Simulation summary

Ni3Sn (P63/mmc)
functional: DFT-r2SCAN
convex hull distance ΔE_hull: 8 meV atom⁻¹
cohesive energy: 4.43 eV per atom
DOS at E_F: 0.51 per eV per atom
unenhanced Sommerfeld coefficient γ: 4.80 mJ/(mol K²)
calculated density: 9.77 g cm⁻³
formation energy with SOC: -0.126 eV per atom
observed: Sommerfeld coefficient = 9 mJ/(mol K²) (from the heat capacity, on a polycrystal), formation enthalpy = -93.8 kJ/mol (LT, 298 K)

Cu₂La₃Ni₄ (C2/m, monoclinic)
functional: DFT-r2SCAN
convex hull distance ΔE_hull: 8 meV atom⁻¹
cohesive energy: 4.48 eV per atom
DOS at E_F: 0.75 per eV per atom
unenhanced Sommerfeld coefficient γ: 15.84 mJ/(mol K²)
calculated density: 7.71 g cm⁻³

Cu₂MnZn (Pmn2₁, orthorhombic)
functional: DFT-r2SCAN
convex hull distance ΔE_hull: 34 meV atom⁻¹
cohesive energy: 3.19 eV per atom
DOS at E_F: 0.32 per eV per atom
unenhanced Sommerfeld coefficient γ: 2.96 mJ/(mol K²)
calculated density: 8.02 g cm⁻³

Ag2PbCl6 (C2/c)
functional: r2SCAN+rVV10
convex hull distance ΔE_hull: 39 meV atom⁻¹
cohesive energy: 2.76 eV per atom
DOS at E_F: 0.14 per eV per atom
unenhanced Sommerfeld coefficient γ: 2.97 mJ/(mol K²)
calculated density: 4.61 g cm⁻³
formation energy with SOC: -0.800 eV per atom

Co₄ScSn₆ (I4̄2m, tetragonal)
functional: DFT-r2SCAN
convex hull distance ΔE_hull: 56 meV atom⁻¹
cohesive energy: 3.94 eV per atom
DOS at E_F: 0.42 per eV per atom
unenhanced Sommerfeld coefficient γ: 10.8 mJ/(mol K²)
calculated density: 8.16 g cm⁻³
formation energy with SOC: -0.075 eV per atom

Au₃In₄La₂Pd (P4̄m2, tetragonal)
functional: DFT-r2SCAN
convex hull distance ΔE_hull: 35 meV atom⁻¹
cohesive energy: 3.88 eV per atom
DOS at E_F: 0.57 per eV per atom
unenhanced Sommerfeld coefficient γ: 13.4 mJ/(mol K²)
calculated density: 9.98 g cm⁻³
formation energy with SOC: -0.714 eV per atom

SiYZn (P6̄m2, hexagonal)
functional: DFT-r2SCAN
convex hull distance ΔE_hull: 0.0 meV atom⁻¹
cohesive energy: 4.14 eV per atom
DOS at E_F: 0.39 per eV per atom
unenhanced Sommerfeld coefficient γ: 2.73 mJ/(mol K²)
calculated density: 5.15 g cm⁻³

Ir₃VW (P1̄, triclinic)
functional: DFT-r2SCAN
convex hull distance ΔE_hull: 93 meV atom⁻¹
cohesive energy: 7.17 eV per atom
DOS at E_F: 0.74 per eV per atom
unenhanced Sommerfeld coefficient γ: 8.70 mJ/(mol K²)
calculated density: 18.8 g cm⁻³
formation energy with SOC: -0.369 eV per atom